DFT results

WBi<sub>2</sub>O<sub>6</sub> [Aea2, no. 41] | r2SCAN | unit-cell parameter a 5.496 Å | lattice constant b 16.56 Å | unit-cell edge length c 5.518 Å | volumetric mass density 9.228 g/cc | ⟨d<sub>NN</sub>⟩ 1.980 Å | d<sub>max</sub> from W to its first coordination shell 1.869 Å; vs measured: WBi2O6 (Aea2): a = 5.461 Å (nanostructure, powder XRD, on the paper's own axes); WBi2O6 (Pca21): density 9.5 g/cm³
HoNiSb [F-43m], holes | HSE06 | thermoelectric power at 900 K and a carrier density of 1e+18 cm⁻³ 72 μV K⁻¹ | thermoelectric power at 900 K and a carrier density of 1e+19 cm⁻³ 186 μV K⁻¹ | thermoelectric power at 900 K and a carrier density of 1e+20 cm⁻³ 199 μV K⁻¹ | thermoelectric power at 900 K and a carrier density of 1e+21 cm⁻³ 70 μV K⁻¹
6H-Ta<sub>2</sub>Ba<sub>4</sub>O<sub>9</sub> [P6<sub>3</sub>/m, no. 176], conduction electrons | r2SCAN+SOC | thermoelectric power at 300 K and a carrier density of 1e+18 cm⁻³ -615 μV K⁻¹ | thermoelectric power at 300 K and a carrier density of 1e+19 cm⁻³ -417 μV K⁻¹ | thermoelectric power at 300 K and a carrier density of 1e+20 cm⁻³ -225 μV K⁻¹ | thermoelectric power at 300 K and a carrier density of 1e+21 cm⁻³ -62 μV K⁻¹
Pt<sub>3</sub>Sb [I4/mmm, no. 139], mobile holes (h⁺) | HSE06+SOC | largest ratio of power factor to scattering time at 600 K 0.066 ×10¹⁰ W/(m K² s) | largest ratio of power factor to scattering time at 900 K 0.54 ×10¹⁰ W/(m K² s)
Al<sub>3</sub>In<sub>3</sub>NP<sub>5</sub> [P3m1, no. 156], under 3 GPa | HISS | V/N 20.3 Å³/atom
ScNaSe<sub>2</sub> [R-3m, no. 166] | r2SCAN | volumetric mass density 4.08 g/cc | energy relative to competing phases -137 meV per atom | cohesion energy 4.38 eV atom⁻¹
SnIrSr<sub>5</sub>N<sub>2</sub> [P4/mmm, no. 123] | r2SCAN+rVV10 | average atomic basin volume of strontium from Bader analysis 22.0 Å³ | average atomic basin volume of iridium from Bader analysis 41.4 Å³ | average atomic basin volume of tin from Bader analysis 64.4 Å³ | average atomic basin volume of nitrogen from Bader analysis 16.2 Å³
AgPdY<sub>2</sub> [P4/mmm, no. 123] | PET-OMAD-S (machine-learned potential) (remark: without LO-TO splitting) | highest optical phonon frequency at Γ 171 cm-1
IrCo<sub>5</sub> [C2/m, no. 12] | PBEsol | average distance from the Co site to its first coordination shell 2.623 Å
FeCuPb<sub>2</sub>Sr<sub>2</sub>O<sub>6</sub> [Pmc2<sub>1</sub>, no. 26] | r2SCAN+U | m<sub>e</sub>* 0.85 m_0
Pu<sub>2</sub>USr<sub>3</sub>P<sub>6</sub> [C2/m, no. 12] | r2SCAN+rVV10 | absolute value of the spin moment μ<sub>S</sub> at the U site (SOC included) 1.37 μ_B | absolute value of the spin moment μ<sub>S</sub> at the Pu site (SOC included) 4.20 μ_B
SeO<sub>2</sub> [P4<sub>2</sub>/mbc, no. 135] | r2SCAN+D3 | unit-cell parameter a 8.329 Å | unit-cell edge length c 5.073 Å; vs measured: a = 8.35 Å (tetragonal)
Pt<sub>3</sub>Ho<sub>5</sub> [P6<sub>3</sub>/mcm, no. 193] | r2SCAN (remark: 4f levels left out) | calculated E<sub>g</sub> 0.00 eV
Ge<sub>0.15625</sub>Si<sub>0.84375</sub>–Ge<sub>0.84375</sub>Si<sub>0.15625</sub> heterointerface, (001) orientation, at the in-plane lattice constant of Si<sub>0.75</sub>Ge<sub>0.25</sub> | HSE06+SOC | conduction band lineup (Ge0.84375Si0.15625 measured from Ge0.15625Si0.84375) 0.343 eV | valence band lineup (Ge0.15625Si0.84375 measured from Ge0.84375Si0.15625) -0.679 eV | calculated E<sub>g</sub>(Ge0.15625Si0.84375) 1.009 eV | calculated E<sub>g</sub>(Ge0.84375Si0.15625) 0.673 eV
IrZrP [Pnma, no. 62], (100)-oriented surface, t<sub>film</sub> = 16.2 Å | r2SCAN+SOC | calculated E<sub>g</sub> 0.00 eV
MoMnF<sub>6</sub> [P-1, no. 2] | r2SCAN+U | average atomic basin volume of manganese from Bader analysis 9.9 Å³ | average atomic basin volume of molybdenum from Bader analysis 10.5 Å³ | average atomic basin volume of fluorine from Bader analysis 15.4 Å³
Cd<sub>2</sub>Rb<sub>2</sub>Si<sub>2</sub>O<sub>7</sub> [P-31m, no. 162] | r2SCAN shifted to the HSE06 gap | direct absorption onset at α = 1 μm⁻¹ 5.22 eV | calculated absorption edge offset above E<sub>g</sub> 0.97 eV | direct absorption onset at α = 10 μm⁻¹ 6.02 eV | absorption coefficient at 589 nm from direct transitions 0.00 per μm | ideal solar cell efficiency for a 0.5 μm thick absorber with direct absorption only 0.0 %
Ga<sub>3</sub>FeY<sub>3</sub>Ge<sub>2</sub> [P-62m, no. 189] | r2SCAN | average atomic basin volume of yttrium from Bader analysis 15.8 Å³ | average atomic basin volume of iron from Bader analysis 16.9 Å³ | average atomic basin volume of gallium from Bader analysis 19.2 Å³ | average atomic basin volume of germanium from Bader analysis 26.5 Å³
AlGa<sub>3</sub>InSb<sub>5</sub> [Imm2, no. 44] | r2SCAN | frequency of the lowest Γ-point optical mode (negative values denote imaginary frequencies) 39.99 cm-1 | direction-averaged lattice contribution to the thermal conductivity at 300 K 15.77 W/(m K) | mean κ<sub>lat</sub> of the monoisotopic crystal at T = 300 K 15.97 W/(m K)
AgPt<sub>6</sub>KB<sub>2</sub> [P6/mmm, no. 191] | r2SCAN | closest Pt–B contact distance 2.17 Å | closest K–Ag contact distance 2.79 Å
Mo<sub>8</sub>W<sub>3</sub> [C2/m, no. 12] | r2SCAN | DOS at the Fermi level (SOC included) 0.50 per eV per atom
GaCuMgSe<sub>3</sub> [Cm, no. 8] | r2SCAN | enthalpy of formation -0.84 eV atom⁻¹
K2S2O7 [C2/c] | r2SCAN | specific heat at constant volume at 298 K 0.734 kJ/(kg K)
MgNaSb [P4/nmm, no. 129], ε_[110] = -2%, uniaxial | PBEsol | m<sub>e</sub>* 0.39 m_0